compound	space group	system	method	remark	result	measured
La3Ga2CrO9	P-3m1	-	r2SCAN+U	-	formation energy per atom -3.06 eV per atom	-
Y2CoSb	P21/m	-	DFT-r2SCAN	-	ωp 1.58 eV; r.m.s. Fermi speed 1.94 ×10⁵ m/s; bulk resistivity × electron mean free path 43.9 ×10⁻¹⁶ Ω m²; plasma frequency along the direction where it is lowest 0.83 eV; max. plasma freq. 1.89 eV; resistivity × MFP along the best axis 29.4 ×10⁻¹⁶ Ω m²	-
Ni6IrZn	P4/mmm	-	DFT-r2SCAN	metallic, and in good metals electrons carry most of the heat	bulk modulus divided by modulus of rigidity 2.13; longitudinal elastic wave velocity (vl) 5.57 km s⁻¹; S-wave velocity VS 2.99 km s⁻¹; average sound speed v_avg 3.34 km s⁻¹; characteristic Debye temperature Θ 443 K; minimum lattice thermal conductivity κ_min 1.3 W/mK	-
TaRh	Pnma	-	PET-MAD-S 1.6 (machine-learned potential)	-	lowest optical phonon frequency at Γ (imaginary shown as negative) -30.37 1/cm	-
BaBiO3	R3	-	DFT-r2SCAN	-	volume 18.2 Å³/atom	BaBiO3 (C2/m): volume = 16.51 Å³/atom (diffraction)
K2SiAsP	Ima2	-2.4% uniaxial strain along [001]	DFT-HSE06	-	theoretical minimum vertical band gap 2.355 eV; E_strained − E_unstrained 1.675 meV per atom; σ_uniaxial (tensile > 0) -0.783 GPa	-
Th2TlH4	I4/mcm	-	DFT-r2SCAN	-	400–700 nm absorption cross section per volume of a sphere in water in the small-particle limit 19 μm²/μm³; 700–1350 nm absorption cross section per volume of a sphere in water in the small-particle limit 4.9 μm²/μm³	-
α-AgSO4	C2/c	-	r2SCAN shifted to the HSE06 gap	-	long-wavelength refractive index 2.46; ε_inf 6.07; static electronic birefringence 1.118; birefringence at a wavelength of 589 nm 6.498; photon energy hν at the 1 per micron onset of direct absorption 1.97 eV	-
GaAl3P4	P-43m	holes	r2SCAN + SOC	-	absolute Seebeck coefficient S(T = 600 K) at doping level N = 1e+18 cm⁻³ 675 μV K⁻¹; absolute Seebeck coefficient S(T = 600 K) at doping level N = 1e+19 cm⁻³ 477 μV K⁻¹; absolute Seebeck coefficient S(T = 600 K) at doping level N = 1e+20 cm⁻³ 282 μV K⁻¹; absolute Seebeck coefficient S(T = 600 K) at doping level N = 1e+21 cm⁻³ 110 μV K⁻¹	-
GeIr2O7	C2/c	-	DFT-r2SCAN	-	volume 10.2 Å³/atom	-
Zr6AlO	R-3	-	DFT-HSE06	-	lowest optical phonon frequency at Γ (imaginary shown as negative) 76.21 1/cm	-
Lu3RuO7	Amm2	at 300 K	DFT-r2SCAN	-	median mean free path of heat carriers 31 nm; median group speed of heat-conducting phonon modes 2.7 km s⁻¹; median τph (heat carriers) 11 ps	-
HfPd4Al5	P4/mmm	-	DFT-r2SCAN	-	400–700 nm absorption cross section per volume of a sphere in water in the small-particle limit 25 μm²/μm³; 700–1350 nm absorption cross section per volume of a sphere in water in the small-particle limit 5.1 μm²/μm³	-
zinc-blende InP	F-43m	nearest-neighbor Cd_In–S_P pair	DFT-HSE06	shallow levels aren't counted	sole stable charge state q 0 e	-
FeRh6Cu	P4/mmm	-	DFT-r2SCAN	-	density of electronic states at εF 1.00 per eV per atom	-
ScRhGa	P-62m	-	DFT-r2SCAN	-	dNN(Rh–Ga) 2.56 Å; dNN(Sc–Rh) 2.78 Å	-
Li2CeN2	P-3m1	electrons	r2SCAN + SOC	The undoped crystal's own electrons and holes change the coefficient by 10 μV/K or more up to 10¹⁹ per cm³ at 900 K, and the second set's often at heavier doping and lower temperature too. Those values hang on the gap, and on giving electrons and holes the same relaxation time. r2SCAN usually makes a gap too narrow. HSE06 gives these bands a gap of 2.68 eV; The electrons are so heavy that they may hop rather than move in bands, which the calculation assumes	maximum PF/τ at 300 K 10 ×10¹⁰ W/(m K² s); maximum PF/τ at 600 K 11 ×10¹⁰ W/(m K² s); maximum PF/τ at 900 K 9.3 ×10¹⁰ W/(m K² s)	-
La3Mg4Rh4	Immm	-	DFT-r2SCAN	-	number of electrons in occupied 5d states per La atom 2.3; band center ε_5d − EF of occupied La states -2.32 eV; number of electrons in occupied 4f states per La atom 0.2; band center ε_4f − EF of occupied La states -1.69 eV; number of electrons in occupied 4d states per Rh atom 8.7; band center ε_4d − EF of occupied Rh states -2.12 eV	-
Cu2Au2Zn7	C2/m	-	DFT-r2SCAN	-	copper electric field gradient (Vzz) -1.73 ×10²¹ V/m²; asymmetry parameter η of the Cu EFG tensor 0.99; absolute value of eQV_zz/h at the copper nucleus 9.22 MHz; highest pure quadrupole resonance frequency of copper 5.32 MHz	-
Ba3SnP3	Pnma	-	r2SCAN+rVV10	-	density of electronic states at εF 0.070 per eV per atom	-
CaLa4Y2	R-3m	-	DFT-r2SCAN	-	energy above the hull (EAH) 14 meV per atom; E_coh per atom 3.71 eV per atom; ρ 4.88 g/cm3	-
Ca3AsN	Pnma	(121) surface, ending in 4 Ca over Ca, from the bulk band edges	DFT-r2SCAN	-	E_vac − E_CBM 0.59 eV	-
Ta3MnGa2C2	P3m1	-	r2SCAN + SOC	-	m_orb(Mn) for M ∥ a 0.050 μB	-
CsK2LiH4	Cmcm	-	DFT-HSE06	-	theoretical minimum direct band gap 4.39 eV; theoretical E_gap with SO coupling 4.39 eV	-
TlHgAlCl4	C2/m	-	r2SCAN+rVV10	-	thallium electric field gradient (Vzz) -6.39 ×10²¹ V/m²; asymmetry parameter η of the Tl EFG tensor 0.70; aluminum electric field gradient (Vzz) 0.43 ×10²¹ V/m²; asymmetry parameter η of the Al EFG tensor 0.78; absolute value of eQV_zz/h at the aluminum nucleus 1.52 MHz; highest pure quadrupole resonance frequency of aluminum 0.417 MHz	-
Hf2FeCo	Fm-3m	-	r2SCAN + SOC	-	m_orb(Hf) for M ∥ a -0.022 μB; m_orb(Fe) for M ∥ a 0.013 μB; m_orb(Co) for M ∥ a 0.061 μB	-
Ti3Ru4Si	R-3m	-	DFT-r2SCAN	-	ωp 0.62 eV; r.m.s. Fermi speed 2.14 ×10⁵ m/s; bulk resistivity × electron mean free path 300 ×10⁻¹⁶ Ω m²; plasma frequency along the direction where it is lowest 0.59 eV; max. plasma freq. 0.63 eV; resistivity × MFP along the best axis 286 ×10⁻¹⁶ Ω m²	-
Ag2SiTe3	Imm2	-	DFT-HSE06	-	theoretical E_gap with SO coupling 0.00 eV	-
Y5Ga3	C2/m	-	DFT-r2SCAN	-	ωp 1.44 eV; r.m.s. Fermi speed 1.72 ×10⁵ m/s; bulk resistivity × electron mean free path 45.3 ×10⁻¹⁶ Ω m²; plasma frequency along the direction where it is lowest 1.01 eV; max. plasma freq. 1.96 eV; resistivity × MFP along the best axis 26.3 ×10⁻¹⁶ Ω m²	-
VRhPd	I4mm	-	DFT-r2SCAN	-	vanadium electric field gradient (Vzz) 0.96 ×10²¹ V/m²; asymmetry parameter η of the V EFG tensor 0.09; absolute value of eQV_zz/h at the vanadium nucleus 1.20 MHz; highest pure quadrupole resonance frequency of vanadium 0.257 MHz; rhodium electric field gradient (Vzz) 5.42 ×10²¹ V/m²; asymmetry parameter η of the Rh EFG tensor 0.08	-
Cs2PtF6	Fm-3m	-	DFT-HSE06	-	volume 21.4 Å³/atom	-
Y4CuZn2Ga	R-3m	-	DFT-r2SCAN	-	ρλ along the worst axis 14.7 ×10⁻¹⁶ Ω m²	-